Calculated properties

Al2GeSe [I-42d, No. 122] ((001) in-plane biaxial strain of +2%) was studied in GGA-PBEsol (remark: doubtful), where its static dielectric constant equals 14. Within r²SCAN, ordered In0.75Al0.25P0.75As0.25 [R3m, No. 160] (same cell size and shape as In3AlP3Sb) is found to have a mean distance to the nearest neighbour of 2.517 Å and a mean distance from the As site to its 4 nearest neighbours of 2.622 Å. ramsdellite MnO2 [Pnma] was studied in HSE06, where its sizes of the largest moments within atomic spheres (Mn) equals 2.61 μB. In experiments on MnO2 (rutile, P42/mnm), the ordered moment is 2.34 μB (for Mn, neutron scattering). Within r²SCAN, Y4RhGa3 intermetallic [Pmm2, No. 25] (remark: the magnetic order is undecided) is found to have a magnetic moment of 0.1 μB/atom. Within HSE06, strontium orthovanadate [R-3m, No. 166] ((0001)-plane biaxial strain: +3%, cell clamped out of plane) is found to have a calculated smallest direct gap of 5.478 eV, an energy relative to the unstrained cell of 11.84 meV/atom and a mean in-plane stress, positive in tension of 4.478 GPa. When unstrained Sr3V2O8 (rhombohedral, R-3m) is measured, the optical gap is 3.85 eV (fundamental absorption boundary, optical absorption). lithium cobalt aluminum oxide (Li2CoAlO4) [C2/m, No. 12] was studied in r2SCAN+U, where its calculated least direct gap equals 3.16 eV. Within r²SCAN, Sc2CoNiGa10 intermetallic [P4/mmm, No. 123] is found to have a bulk modulus of 103 GPa. Within HSE06, sodium manganese titanium sulfide (NaMnTiS4) [P2/m, No. 10] is found to have a calculated gap of one spin of 1.35 eV.